r²SCAN gives MgCs2I2Cl2 in #139 a magnetic moment of 0.0 Bohr magnetons per atom.
GGA-PBEsol gives CoGaGe in P4/nmm (-1.2% biaxial strain in the (001) plane) a magnetic moment of 0.1 Bohr magnetons per atom.
MS2 gives tetratitanium heptaoxide in #2 (remark: in its own antiferromagnetic order) a magnetic moment of 0.0 Bohr magnetons per atom.
BEEF-vdW predicts that intermetallic CaMg6Pr in #187 has a magnetic moment of 0.3 Bohr magnetons per atom.
GGA-PBEsol predicts that the (001) surface of intermetallic VAu8 in #139 (slab thickness = 8.0 Å) (remark: not the ground state) has a magnetic moment of 0.3 Bohr magnetons per atom.
r²SCAN gives MgRh8 in I4/mmm a magnetic moment of 0.4 Bohr magnetons per atom.
r²SCAN predicts that Ca2Ir2O7 in Fd-3m has a magnetic moment of 0.1 Bohr magnetons per atom.
r²SCAN+U+rVV10 predicts that RbMnFe2Cl8 in C2/m has a magnetic moment of 0.3 Bohr magnetons per atom.
r²SCAN gives PtCsH2F8 in #2 a magnetic moment of 0.0 Bohr magnetons per atom.
r²SCAN gives Ra2PtO2 (radium platinum oxide) in #139 a magnetic moment of 0.0 Bohr magnetons per atom.
r²SCAN gives RhSn in P213 a magnetic moment of 0.0 Bohr magnetons per atom.
r²SCAN predicts that Ca4RhO6 (calcium rhodium oxide) in #167 has a magnetic moment of 0.1 Bohr magnetons per atom.
r²SCAN+U gives CeBr3 in P63/m a magnetic moment of 0.2 Bohr magnetons per atom.
r²SCAN predicts that Ba2MgReO6 in Fm-3m has a magnetic moment of 0.1 Bohr magnetons per atom. In experiments on it, the saturation moment per atom is 0.0307 μB (2 K, magnetometry at 7 T along the easy [110] axis).
WC gives intermetallic MnMo5 in #65 (remark: not the ground state) a magnetic moment of 0.3 Bohr magnetons per atom.
r²SCANh gives YTaN2 (yttrium tantalum nitride) in #194 a magnetic moment of 0.0 Bohr magnetons per atom.